Simulation summary

monoclinic TlSbP2S6 (space group P21); r²SCAN; heat of formation -0.39 eV atom⁻¹
monoclinic Ga2VCl8 (space group C2/c); r2SCAN+U+rVV10; heat of formation -1.39 eV atom⁻¹
Sc5Ag4Al (space group P4/mmm); HSE06 (remark: doubtful: it includes the strain energy of another functional's geometry); heat of formation -0.33 eV atom⁻¹
tetragonal Ta4IrSi3 (space group I4/mcm); PBEsol; heat of formation -0.66 eV atom⁻¹
Ta8ZnAl (space group P4/mmm); r²SCAN; heat of formation -0.06 eV atom⁻¹
tetragonal LuVNO (space group P4/mmm); PBEsol; heat of formation -1.82 eV atom⁻¹
orthorhombic Sc2Zr3Ti3P4 (space group Pmn21), 2:2 superlattice; PET-OMAD-S (machine-learned potential); heat of formation -1.13 eV atom⁻¹
monoclinic C5H5ClIN (space group P21/m); r2SCAN+D3(BJ); heat of formation -0.16 eV atom⁻¹
In2AlO4 (space group P63/mmc); r²SCAN; heat of formation -1.96 eV atom⁻¹
Ru0.067Y0.933N (space group Fm-3m), random-alloy phase; r²SCAN; heat of formation -1.77 eV atom⁻¹
KSi2P3 (space group C2/c); rev-vdW-DF2; heat of formation -0.38 eV atom⁻¹
monoclinic ScAlN2 (space group P2/m); r²SCAN; heat of formation -1.71 eV atom⁻¹
tetragonal YCu9Ga2 (space group I41/amd); r²SCAN; heat of formation -0.17 eV atom⁻¹
ZrTe2 (space group P63/mmc); MACE-MPA-0 (machine-learned potential) (remark: doubtful: it includes the strain energy of another functional's geometry); heat of formation -0.83 eV atom⁻¹; vs lab value: ZrTe2 (P-3m1): formation enthalpy -294.1 kJ/mol (powder, 298.15 K, fluorine combustion calorimetry)
trigonal CsLaZnF6 (space group P312); PET-MAD-S 1.6+D3(BJ) (machine-learned potential); heat of formation -3.43 eV atom⁻¹
monoclinic KNa3Al4Te6 (space group C2/m); r2SCAN+rVV10; heat of formation -0.81 eV atom⁻¹
cubic Ca4MgZn (space group F-43m); r²SCAN; heat of formation -0.12 eV atom⁻¹
triclinic YMo2Fe5Co5 (space group P-1); r²SCAN; heat of formation 0.01 eV atom⁻¹
Mn2VSbO6 (space group P21/c); r2SCAN+U; heat of formation -2.04 eV atom⁻¹
tetragonal LaYCd6 (space group P4/nmm), 2:2 superlattice; r²SCAN (remark: doubtful: it includes the strain energy of another functional's geometry); heat of formation -0.33 eV atom⁻¹
CrB-type SrSi; WC (remark: doubtful: it includes the strain energy of another functional's geometry); heat of formation -0.51 eV atom⁻¹; vs lab value: formation enthalpy -103.4 kJ/mol (powder, 298 K, Knudsen effusion mass spectrometry and weight loss)
monoclinic SrFeO2Br (space group C2/m); r2SCAN+U; heat of formation -2.24 eV atom⁻¹
Be2Si2AsP3 (space group C2); HSE06; heat of formation -0.41 eV atom⁻¹
monoclinic Li2CrUS4 (space group P2/m); r²SCAN; heat of formation -1.48 eV atom⁻¹